First-principles data

| compound | space group | observed | method | shear modulus G [GPa] | elastic modulus [GPa] |
|---|---|---|---|---|---|
| orthorhombic perovskite CaTiO3 | - | shear modulus = 106 GPa (ultrasonic interferometry) | r2SCAN | 113 | 283 |
| Mg2ZnSe2S | No. 36 | - | r2SCAN | 21 | 57 |